* SrRhZnSi2 (space group I-4m2): DFT-r2SCAN bulk modulus B0 97 GPa
* Ti4InSnC2 (space group P-6m2): DFT-r2SCAN rigidity modulus 104 GPa, modulus of elasticity 251 GPa, Poisson ratio 0.21, density ρ 6.24 g/cc, bulk modulus 141 GPa, universal anisotropy index (5G_V/GR + KV/KR − 6) 0.02
* RuAs3O9 (space group P-1): DFT-r2SCAN mean Bader effective charge QB of Ru 1.70 e, mean Bader effective charge QB of As 2.80 e, mean Bader effective charge QB of O -1.12 e
* magnesium orthogermanate (Mg2GeO4) (space group I-42d): DFT-PBEsol min. optical phonon freq. at Γ (imag. as negative) 98.07 cm⁻¹
* (101) CaIr2Ge2 surface (space group I4/mmm), top layer half a layer of Ca, then Ir: DFT-r2SCAN WF 3.20 eV
* apatite-type Pb5V3O12Cl: DFT-r2SCAN shortest V–O bond length 1.71 angstrom, shortest Pb–O bond length 2.34 angstrom, shortest Pb–Cl bond length 3.18 angstrom
* BaInAs (space group P3m1): r²SCAN+rVV10 electron effective mass in the ab plane 0.42 mₑ, me* along c 0.77 mₑ
* (010) AgTl2CrCl6 surface (space group C2/m), d_slab = 10.3 Å: PET-OMat-S (machine-learned potential) surface energy per unit area 0.12 J m⁻²
* DyOsB2 (space group Pnma): DFT-r2SCAN ηQ(B) 0.91, magnitude of the B quadrupole coupling constant 0.341 MHz, highest-frequency B NQR line 0.193 MHz
* Ta5Mo (space group C2/m), on the lattice of V5Mo: HISS (remark: doubtful: it relaxed to a cell whose proportions differ from the given one's by over 8%) calculated bandgap 0.00 eV
* Y2Pd3Ge2 (space group C2/m): DFT-r2SCAN g(EF) 0.46 per eV per atom
* ullmannite-type BiIrTe: DFT-r2SCAN bulk modulus B0 120 GPa
* Lu2O2Te (space group P-3m1), under biaxial strain of +1% in the (10-10) plane, other dimensions fixed: DFT-HSE06 min. optical phonon freq. at Γ (imag. as negative) 96.01 cm⁻¹
* Am2Sn2O7 (space group Fd-3m): DFT-r2SCAN μ_0M_s 0.95 T
* C24H20CdN10O6 (space group P-1): r²SCAN+rVV10 effective mass of holes in a direction inclined at 16° to [1−10] 1.2 mₑ, effective mass of holes in a direction inclined at 21° to [110] 2.9 mₑ, m* of holes at 8° from the normal to (001) 12 mₑ
* CaYPdCu (space group Amm2): DFT-r2SCAN EFG tensor eigenvalue Vzz for Ca 0.59 ×10²¹ V/m², ηQ(Ca) 0.58, magnitude of the Ca quadrupole coupling constant 0.578 MHz, highest-frequency Ca NQR line 0.120 MHz, EFG tensor eigenvalue Vzz for Y -4.35 ×10²¹ V/m², ηQ(Y) 0.91
* C20H14F4N4O2 (space group P-1): r²SCAN+rVV10 E_hull 302 meV per atom, cohesive energy per atom 5.18 eV atom⁻¹, density ρ 1.72 g/cc
* (001) ordered Y2Mg0.25Cd0.75Se4 surface (space group P-4m2): r²SCAN+rVV10 surface energy per unit area 0.67 J m⁻²
* ordered Sr0.5Ca0.5UO4 (space group R-3m): DFT-r2SCAN per-atom electron population of the occupied U(6d) states 1.6, barycentre of the filled part of the U 6d band referenced to the valence band edge Ev -3.28 eV, per-atom electron population of the occupied U(5f) states 2.5, barycentre of the filled part of the U 5f band referenced to the valence band edge Ev -1.54 eV, per-atom electron population of the occupied O(2p) states 4.7, barycentre of the filled part of the O 2p band referenced to the valence band edge Ev -1.94 eV
* Pd5SnSe (space group P4/mmm), lead atom occupying a tin lattice site, site fraction 1/4: SevenNet-0 (machine-learned potential) substitution energy 0.87 eV
* zinc silicate (Zn2SiO4) (space group R-3): DFT-r2SCAN effective mass of electrons 0.39 mₑ
* lanthanum cobalt manganite (La2CoMnO6) (space group C2/m): r²SCAN+U magnetization M 0.60 μB per atom; vs experiment: La2CoMnO6 (P21/c): saturation moment per atom = 0.568 μB (powder, 5 K, vibrating-sample magnetometry at 5 T)
* NiTi2Te4 (space group C2/m): DFT-r2SCAN average QTAIM atomic volume of Ni 12.9 Å3, average QTAIM atomic volume of Ti 11.3 Å3, average QTAIM atomic volume of Te 32.0 Å3
* orthorhombic antimony triselenide (space group Pnma), +1% [001] uniaxial strain: B3PW91 calculated minimum vertical band gap 2.027 eV; vs experiment: unstrained Sb2Se3 (orthorhombic, Pnma): smallest direct gap = 1.17 eV (298 K)